Task: estimate the DFT-r2SCAN result for stannite copper iron tin sulphide.
Answer: Θ$_{CW}$ -108 K

Task: estimate the r²SCAN+U result for Zn$_{2}$VO$_{4}$ (space group P4$_{1}$22).
Answer: Θ$_{CW}$ -2.3 K

Task: estimate the r²SCAN+U+rVV10 result for KTlCuBr$_{4}$ (space group P-1).
Answer: Θ$_{CW}$ -119 K

Q: What does r²SCAN+U give for NiCr$_{3}$O$_{6}$ (space group R3)?
A: The Θ$_{CW}$ is 96 K.

Q: What does r²SCAN+U give for CsSrCrO4 (space group P21/m)?
A: The Θ$_{CW}$ is 2.1 K.

Q: What does r²SCAN+U give for Sr$_{2}$MnNbO$_{6}$ (space group I4/m)?
A: The Θ$_{CW}$ is -37 K.

Task: estimate the DFT-r2SCAN result for Sc$_{8}$Zr$_{2}$In (space group C2/m).
Answer: Θ$_{CW}$ 62 K

Task: estimate the r²SCAN+U result for rhodonite (CaMn$_{4}$Si$_{5}$O$_{15}$).
Answer: Θ$_{CW}$ -16 K

Task: estimate the DFT-r2SCAN result for NaGdS2 (space group R-3m).
Answer: Θ$_{CW}$ -11 K
Experimentally, NaGdS2 (R-3m) has a Curie-Weiss temperature of -1.9 K (from the magnetic susceptibility, on a powder).

Q: What does DFT-r2SCAN give for double perovskite Sr$_{2}$InIrO$_{6}$?
A: The Θ$_{CW}$ is -37 K.

Task: estimate the r²SCAN+U result for AgVF$_{5}$ (space group C2/c).
Answer: Θ$_{CW}$ -2.1 K

Task: estimate the DFT-r2SCAN result for cobalt(II,III) sulfide (Co$_{3}$S$_{4}$) (space group C2/m).
Answer: Θ$_{CW}$ -304 K

Q: What does DFT-r2SCAN give for Y$_{2}$GeRuO$_{8}$ (space group C2)?
A: The Θ$_{CW}$ is -90 K.

Task: estimate the DFT-r2SCAN result for Ca$_{6}$BiO$_{8}$ (space group Fm-3m).
Answer: Θ$_{CW}$ 34 K

Q: What does DFT-r2SCAN give for Ta$_{4}$FeAs (space group P4/mcc)?
A: The Θ$_{CW}$ is 6.1 K.